[r2SCAN] Sc3Ir5Si2 (P4/mbm): average Bader charge of Sc = 1.69 e, average Bader charge of Ir = -1.55 e, average Bader charge of Si = 1.35 e
[r²SCANh] KRb2BP2 (I4/mmm): calculated Eg^dir = 1.987 eV
[r²SCAN+U] Ni5O8 (R-3m): net magnetization = 0.00 μB per atom
[PET-OMAD-S (machine-learned potential)] VMoIr6 (Fm-3m): ΔHf = -0.38 eV/atom
[r2SCAN] gallium antimonate (GaSbO4) (Cmmm): electron effective mass along [001] = 0.22 m0, electron effective mass along a = 0.23 m0, electron effective mass along b = 0.30 m0
[r2SCAN] MnFe3S4 (P-43m): Curie–Weiss θ = -2030 K
[a hybrid's calculation of manganese's light (HSE06 ΔSCF on r²SCAN+U's structure, scaled to measurement)] rubidium cadmium bromide (RbCdBr3) (Pnma): Mn²⁺ emission energy = 1.989 eV
[r2SCAN] Mg2CrTaN4 (P2/m): ΔHf = -1.21 eV/atom
[r²SCAN shifted to the HSE06 gap] Cu2ZnO4 (I41/a): n(E ⊥ c) at 589 nm = 3.47, n (E ∥ c, λ = 589 nm) = 4.04
[r²SCAN+SOC] Nb5WCN5 (Cm), neutral vacant Nb site (site 1 of 5), cell size N_atoms = 36: electronic DOS in a window of about ±0.4 eV centered on the Fermi energy = 0.234 states/eV per atom
[r²SCAN+U+rVV10] MgMnI4 (C2/m): unsigned on-site spin magnetic moment (Mn, w/ SOC) = 4.63 Bohr magnetons
[r2SCAN] Hf2CoZn (P4/mmm): absolute value of eQV_zz/h at the cobalt nucleus = 7.14 MHz, Co NQR frequency ν_NQR (highest line) = 1.53 MHz, Vzz at the Zn nucleus = 0.36 ×10²¹ V/m², asymmetry parameter of the electric field gradient at Zn = 0.00, absolute value of eQV_zz/h at the zinc nucleus = 1.07 MHz, Zn NQR frequency ν_NQR (highest line) = 0.321 MHz
[r2SCAN] BaSr2CaSb2O (I4mm): electron band mass = 0.24 m0
[r2SCAN] RbCr3S5 (C2/m): max. atomic-sphere spin moment ms = 2.77 Bohr magnetons
[HSE06 + spin-orbit coupling] PbCl2-type barium fluoride, positive charge carriers (holes) (remark: The holes are so heavy that they may hop rather than move in bands, which the calculation assumes): S (300 K, doping 1e+18 cm⁻³) = 761 uV/K, S (300 K, doping 1e+19 cm⁻³) = 563 uV/K, S (300 K, doping 1e+20 cm⁻³) = 368 uV/K, S (300 K, doping 1e+21 cm⁻³) = 191 uV/K
[SevenNet-l3i5 (machine-learned potential)] Hf2Zr4Ni3Ru3 (I4/mmm): volume = 17.1 Å3/atom
[r2SCAN] Sc2HfFe (Cmcm): ρλ product along the least favorable axis = 39.1 ×10⁻¹⁶ Ω m²
[HISS] Ba2H3Br (P-3m1): calculated Eg^dir = 3.783 eV
[r²SCAN+rVV10 with HSE06 band edges] RbBSe3 (P21/c), Br-for-Se substitution, atomic position 4e: 0.04, 0.69, 0.86: (0/−1) CTL above the VBM = 1.36 eV, (0/−1) CTL below the CBM = 1.14 eV
[r2SCAN] vanadium(III) sulfide (V2S3) (P21/m): volume = 17.2 Å3/atom
[r2SCAN] lanthanum calcium borate (CaLa2B10O19) (C2) (remark: signs depend on the cell's orientation): electro-optical coefficient r12 = -1.52 pm/V, electro-optical coefficient r61 = -0.99 pm/V, electro-optical coefficient r43 = 0.50 pm/V, electro-optical coefficient r22 = -0.43 pm/V, electro-optical coefficient r52 = 0.38 pm/V, electro-optical coefficient r32 = 0.21 pm/V
[r²SCAN+rVV10] La8Si3Te4S (R-3m): DOS(EF) = 0.33 per eV per atom
[LDA] Mg2Fe3In (R-3m) (remark: without LO-TO splitting): maximum zone-center phonon frequency (no LO-TO splitting) = 305 1/cm
[r2SCAN] SrCdBiH (P4/nmm): E(VB) − E(VB−1) = 0.00 eV
[HSE06 + spin-orbit coupling] MgInAlF6 (P312), n-type conduction: maximum S²σ/τ at 300 K = 13 ×10¹⁰ W/(m K² s), maximum S²σ/τ at 600 K = 33 ×10¹⁰ W/(m K² s), maximum S²σ/τ at 900 K = 49 ×10¹⁰ W/(m K² s)
[r2SCAN] disodium cyanamide (Na2CN2) (C2/m): rate of change of the top mode's frequency with pressure = 7.7 cm-1/GPa, mode Grüneisen parameter γ of the highest optical phonon = 0.17, minimum phonon Gruneisen parameter with a low-frequency cutoff of 50 cm-1 = 0.01, K0 = 45 GPa
[r2SCAN] SrNi4In (F-43m): d(log moment)/d(log volume) = 2.39, bulk modulus under hydrostatic loading = 113 GPa
[r2SCAN] Sc3Mo3Ru10B4 (Amm2): DOS(EF) = 0.30 per eV per atom
[r²SCAN+rVV10] ordered Cd0.5Zn0.5Te (P-4m2): specific heat capacity at constant volume cV (T = 298 K) = 0.224 J/g·K
[r²SCAN+rVV10] Cs2CuHgBr5 (Cmc21): Vzz at the Cu nucleus = -2.83 ×10²¹ V/m², asymmetry parameter of the electric field gradient at Cu = 0.88, absolute value of eQV_zz/h at the copper nucleus = 15.0 MHz, Cu NQR frequency ν_NQR (highest line) = 8.44 MHz
[r²SCAN+U+rVV10 shifted to the HSE06 gap] Fr4FeSbCl12 (P4/mmm): static refractive index n(0) = 1.83, high-frequency dielectric constant ε∞ = 3.34, n at 589 nm = 1.97, optical birefringence (λ → ∞) = 0.016, birefringence (λ = 589 nm) = 0.005, lowest photon energy with direct absorption coefficient α_dir ≥ 1 μm⁻¹ = 2.00 eV
[r2SCAN] La2CuAlS5 (Cmc21), at a temperature of 300 K: median phonon group velocity (heat-carrying modes, minimum-κ direction) = 2.1 km/s, median phonon scattering time for heat-carrying modes in the direction of poorest heat conduction = 18 ps